Lu (P63/mmc); PBEsol; N(E) within ~0.2 eV of EF: 1.646 states/eV per atom; average vF: 3.130 10⁵ m/s; isotropic shear modulus μ (Hill approximation): 35.48 GPa; E_Hill: 86.40 GPa; elastic tensor component C11: 99.53 GPa; elastic tensor component C12: 30.13 GPa [expt.: shear modulus 27.2 GPa (hcp), Young's modulus 68.4 GPa (hcp), C11 86.23 GPa (single crystal, ultrasonic), C12 32 GPa (single crystal, ultrasonic)]
NaPF6 (R-3); r²SCAN; formation energy: -2.96 eV atom⁻¹
PdK2As2 (Cmcm, #63); HSEsol; calculated Eg^dir: 1.63 eV; calculated density: 4.02 g/cm^3; E_hull (compound itself excluded from the hull): -90 meV/atom
RhTeCl (Pmmn, #59); r2SCAN+rVV10; exfoliation energy normalised by in-plane area: 20.9 meV/Å^2
Bi2Te2Se (R-3m, #166), ultrathin sheet, N = 2 layers; HSE06; calculated Eg (direct): 0.869 eV [expt.: Bi2Te2Se (R-3m): band gap 0.3 eV (n-type)]
Al3GaN4 (I-42m, #121), -1.5% (100) biaxial strain; PBEsol (remark: doubtful); electron band mass: 0.38 m₀
Hg2As3I (C2/c, #15); r2SCAN+D4; calculated density: 7.73 g/cm^3; E_hull (compound itself excluded from the hull): 5 meV/atom
La2NiRhO6 (P21/c); r²SCAN; calculated density: 7.27 g/cm^3; E_hull (compound itself excluded from the hull): 4 meV/atom; cohesive energy: 5.93 eV atom⁻¹; electronic DOS g(EF): 0.11 per eV per atom
C11b PdTi2, -0.75% (001) biaxial strain; PBEsol (remark: without LO-TO splitting); highest-frequency Γ mode without LO–TO splitting: 316 cm-1
YInN2 (P3m1); PBEsol (remark: doubtful); average high-frequency dielectric constant: 7.954; mean long-wavelength refractive index: 2.820
Al2CuRh (P4/mmm, #123); PBEsol; orientation-averaged ρλ product: 11.33 10⁻¹⁶ Ω m²; resistivity–mean free path product in the basal plane: 15.13 10⁻¹⁶ Ω m²; (ρλ)_c: 7.543 10⁻¹⁶ Ω m²; Voigt-Reuss-Hill Poisson ratio ν_VRH: 0.309; polycrystalline longitudinal sound velocity: 6.137 km/s; shear sound speed (polycrystalline): 3.228 km/s
Ta2O5 (Pmmm); HSE06; calculated Eg^dir: 2.36 eV [expt.: Ta2O5 (Amm2): band gap 4.0 eV (powder, diffuse reflectance)]
Ag6CrGe6 (P-3m1, #164); PBE; formation energy: 0.20 eV atom⁻¹
HfSnS4 (P-4m2), on the lattice of HfTiS4; PBEsol; calculated band gap: 0.00 eV
Sr3B2O6 (R-3c, #167); an independent-particle absorption spectrum (r2SCAN+rVV10, shifted to HSE06's gap); birefringence at a wavelength of 589 nm: 0.088; optical constant n at 589 nm: 1.72; calculated absorption onset relative to the band gap: 0.67 eV
MoWTe3Se (Pm, #6); HSE06; calculated Eg^dir: 1.19 eV